Formula & Space group & System & Method & Remark & Result & lab value \\
\hline
half-Heusler HfPtPb & - & - & DFT (r2SCAN) & - & net Bader charge of platinum -1.77 e & - \\
marcasite-type CuSe$_2$ & - & - & DFT-PBEsol & - & ξ$_0$ (clean limit) 714 nm; λ⟨ω²⟩ 101 meV²; clean-limit London penetration depth 50 nm; electron-phonon-coupling-weighted log-average phonon energy 11.7 meV & - \\
K4ZrTe3Se & Pnma & - & DFT (r2SCAN) & - & enthalpy of formation -1.32 eV/atom & - \\
ThIrSi & #194 & - & linear response in PBEsol & - & electron-phonon mass enhancement parameter λ 1.38 & - \\
Zr$_2$AlC MAX phase & - & - & DFT-PBE & - & magnetization M 0.00 μ_B/atom & - \\
CsTbSiS$_4$ & #19 & - & GW (G0W0 from r²SCAN) & 4f levels left out & calculated bandgap 4.71 eV & - \\
NaLi$_2$Tl$_3$F$_{12}$ & #143 & - & DFT (r2SCAN) & - & calculated smallest direct band-gap energy E$_g$,dir 2.99 eV & - \\
MoSSe & #187 & phosphorus-on-sulfur substitution, 1 out of 8 & PBE+D3(BJ) & - & lattice parameter a 3.222 Å; cell parameter along the c axis 12.14 Å; avg. dopant–NN distance (3 neighbors) 2.427 Å; relative change in volume per atom -1.207 % & - \\
Ca$_2$ThS$_3$ & #194 & - & r²SCAN+rVV10 & - & magnetization M 0.00 μ_B/atom & - \\
HfZr2S2Se2Te2 & C2 & Ti substituting for Zr (site 1 of 2), 1 in 6 & PET-OMAD-S (machine-learned potential) & doubtful: it includes the strain energy of another functional's geometry & substitution energy E$_{sub}$ 0.74 eV & - \\
CsMn$_2$SbS & #63 & - & r²SCAN+rVV10 & - & ρ 4.67 g cm⁻³; cohesive energy E$_c$ 3.56 eV/atom & - \\
CsTlFe$_2$O$_4$ & #148 & - & r²SCAN+U & - & ρ 6.11 g cm⁻³; energy relative to competing phases 13 meV/atom & - \\
Ta$_3$HfC$_4$ & #123 & - & PET-OMat-S (machine-learned potential) & - & min. optical phonon freq. at Γ (imag. as negative) 109.5 cm⁻¹ & - \\
ε-ZrH2 & I4/mmm & at 4 GPa & DFT-PBEsol & - & dilatation ΔV/V -2.705 % & - \\
Cu$_3$Al$_3$Ge$_8$Se$_{14}$ & #5 & - & DFT (r2SCAN) & - & m$_e$* 0.65 m0 & - \\
MgAl$_2$O$_4$ spinel & - & ε$_{biax}$ = -4.5% in the (001) plane & DFT-PBEsol & - & strain energy 33.71 meV/atom; ⟨σ$_∥$⟩ (tension positive) -13.06 GPa & - \\
Zr$_3$Nb$_6$Ge$_2$C$_7$ & #166 & - & DFT (r2SCAN) & - & orientationally averaged coefficient of linear thermal expansion α$_L$ at 300 K from fully quasiharmonic r²SCAN calculations 7.0 ppm/°C; fraction of the positive thermal expansion cancelled by negative-Grüneisen phonons at 300 K (r2SCAN) 0.0 % & - \\
La$_5$Cr$_3$Tc$_3$O$_{18}$ & #1 & - & DFT (r2SCAN) & - & maximum on-site magnetic moment 2.31 μ_B & - \\
GaAl2NP2 & P3m1 & -2.25% biaxial strain in the (0001) plane, other dimensions held & PET-MAD-S 1.6 (machine-learned potential) & - & strain energy 13.01 meV/atom; ⟨σ$_∥$⟩ (tension positive) -5.824 GPa & - \\
LiPt2B2 & I4/mmm & - & DFT (r2SCAN) & - & calculated bandgap 0.00 eV & - \\
Cd(NO3)Br & P1 & - & DD-r²SCANH with spin-orbit coupling & - & calculated bandgap 5.57 eV & - \\
Suzuki-type Li$_6$FeCl$_8$ & - & - & DFT (LDA) & - & maximum local spin moment 3.411 μ_B & - \\
Hg$_3$PoF$_6$ & #1 & - & rev-vdW-DF2 & - & V/N 20.4 Å^3/atom & - \\
LaPtC & #123 & - & DFT (r2SCAN) & - & calculated bandgap 0.00 eV & - \\
GeSi3O8 & C2 & Al substituting for Si (site 1 of 2), 1 in 6 & PET-OMat-S (machine-learned potential) & - & substitution energy E$_{sub}$ 2.32 eV & - \\
BaPb$_2$S$_3$ & #59 & - & r²SCAN+rVV10, averaged at 300 K & - & direction-averaged hole mass 0.49 m0 & - \\
C14 Laves phase ScTc$_2$ & - & - & DFT (r2SCAN) & - & ρ 7.95 g cm⁻³; cohesive energy E$_c$ 5.84 eV/atom; N(E$_F$) 1.05 per eV per atom & - \\
Li2SiTeO6 & R3 & - & DD-r²SCANH with spin-orbit coupling & - & calculated bandgap 7.36 eV & - \\
sellaite (MgF$_2$) & - & - & rSCAN & - & V/N 10.7 Å^3/atom & volume 10.87 Å³/atom (diffraction) \\
Li$_2$Be$_2$CS & #99 & - & RPBE & doubtful: it includes the strain energy of another functional's geometry & enthalpy of formation -0.39 eV/atom & - \\
ZrIBr & #187 & - & r²SCAN+rVV10 & - & V/N 27.9 Å^3/atom & - \\
BaCu$_2$As$_2$ & #139 & - & r²SCAN, from the optical spectrum & - & free-carrier plasma frequency ω$_p$ 4.32 eV & - \\